YAg (R-3m) was studied in DFT-LDA, where its N(E) within ~0.4 eV of EF equals 0.798 states/eV per atom.
BeSiO3 (I-42d) was studied in r²SCAN, where its magnetization M equals 0.0 μB/atom.
Li2AuSn (F-43m) was studied in GGA-PBEsol, where its ρ_calc equals 8.208 g/cc, its ⟨dNN⟩ equals 2.787 Å, its lattice constant a equals 6.437 Å and its average distance from the Au site to its 8 nearest neighbors equals 2.787 Å. Experiment gives it a = 6.438 Å (diffraction).
Within rigid-ion Morse (force field), Sr2ZrTiO6 (P4mm) (remark: doubtful) is found to have a cell volume per atom of 13 A^3/atom.
Within r²SCAN+rVV10, plumboselite (Pb3O2(SeO3)) is found to have a ρ_calc of 8.02 g/cc, an energy above the convex hull of competing phases of 23 meV atom⁻¹ and an atomization energy per atom of 4.12 eV/atom. Measurements on Pb3O2(SeO3) (Cmc21) find a density of 8.007 g/cm³ (orthorhombic, X-ray density).
Within GGA-PBEsol, BaSi (Cmcm) (on the lattice of SrSi) is found to have a ⟨dNN⟩ of 2.831 Å and an average distance from the Ba site to its 15 nearest neighbors of 3.615 Å.
Within a hybrid's calculation of manganese's light (HSE06 ΔSCF on r²SCAN+U's structure, scaled to measurement), CaZr(BO3)2 (R-3) is found to have a Mn²⁺ emission energy of 2.31 eV.
BaSrTiHfO6 (I-4) (-1% (110) biaxial strain) was studied in HSE, where its calculated Eg equals 4.1 eV.
NaTi2O4 (Fd-3m) (double counting: following, kelvin: 600) was studied in PBEsol+DMFT at 600 K, paramagnetic, where its PM-state E_gap (DMFT) equals 0.0 eV, its effective mass enhancement from dynamical mean-field theory equals 1.5, its γ per formula unit (DMFT) equals 13.4 mJ/(mol K²), its maximum persistent local moment μ_loc (one Cartesian component, paramagnetic DMFT) equals 0.2 μB and its max. local √⟨m_z²⟩ (DMFT) equals 1.25 μB.
Within VASP (PBEsol with hybrid band edges), Ti-doped MoSe2 (10^20.52 cm⁻³) grown at 1100 °C with an anion share of 0.8 is found to have a log₁₀ of the solute saturation concentration in cm⁻³ of 19.26.
Within r²SCAN+U, Ni2O3 (R-3c) is found to have a ρ_calc of 6.03 g/cc and an electronic density of states at the Fermi level N(EF) of 0.30 per eV per atom. Measurements on Ni2O3 (phase not stated) find a density of 4.83 g/cm³.
ThAuSn (P3m1) was studied in r²SCAN, where its bulk resistivity at room temperature equals 49 μΩ·cm.
Within GGA-PBEsol, the (110) KNaSe surface (F-43m) (t_film = 12.9 Å) is found to have a ⟨dNN⟩ of 3.033 Å, a geometric slab thickness excluding atomic radii of 10.83 Å and a shortest interatomic distance of 2.896 Å.
YCo2Ga3 (P6/mmm) (without spin polarization) was studied in r²SCAN, where its ρ_calc equals 7.54 g/cc, its atomization energy per atom equals 4.07 eV/atom and its electronic density of states at the Fermi level N(EF) equals 0.91 per eV per atom.
GaAlBAs3 (P3m1) (+2% (11-20) biaxial strain) was studied in GGA-PBEsol (remark: doubtful: the gap is so narrow that the bands may be crossed or inverted), where its calculated smallest direct gap equals 0.050 eV.
Within GGA-PBEsol, B1 SrTe (pressure: 2 GPa) is found to have a hole effective mass (harmonic mean over directions) of 0.317 m0, a GH of 24.26 GPa, a Hill-averaged Young's modulus of 61.54 GPa, a single-crystal elastic constant C11 of 109.3 GPa and a single-crystal elastic constant C12 of 11.82 GPa.
Within GGA-PBEsol, NiCuAl2 (P4/mmm) is found to have a bulk resistivity at room temperature of 6 μΩ·cm.
cubic AlP (-0.8% (110) biaxial strain) was studied in GGA-PBEsol, where its energy difference ΔE with respect to the unstrained lattice equals 1.479 meV atom⁻¹ and its ⟨σ∥⟩ (tension positive) equals -1.404 GPa.
Within GGA-PBEsol, W7Mo (P-4m2) is found to have a bulk resistivity at room temperature of 14 μΩ·cm.
Within PBE+D3(BJ), InAl2GaO6 (Cm) (remark: doubtful: it includes the strain energy of another functional's geometry) is found to have a formation energy of -2.3 eV/atom.
Within PET-OMAD-S (machine-learned potential), InGaN2 (P-4m2) is found to have a compression modulus of 152 GPa.
rock-salt SrS (Fm-3m) (+2.4% uniaxial strain along [111], other dimensions held) was studied in B3LYP, where its calculated smallest direct gap equals 4.790 eV. Experimentally, unstrained SrS (NaCl type, Fm-3m) has a smallest direct gap of 4.83 eV (single crystal, 2 K, direct gap at X point).
chalcopyrite GaAlAs2 (I-42d) was studied in GGA-PBEsol, where its formation energy equals -0.4 eV/atom.
Within GGA-PBEsol, MgZnSe2 (P63mc) is found to have a min. optical phonon freq. at Γ (imag. as negative) of 33.95 1/cm, a relative permittivity εr (electronic contribution, averaged over directions) of 5.990, an average κL at 300 K of 10.05 W/mK, a κph(300 K) perpendicular to the c axis of 10.83 W/mK, a c-axis lattice thermal conductivity at 300 K of 8.483 W/mK and an orientation-averaged phonon thermal conductivity at 300 K for isotopically pure material of 10.54 W/mK.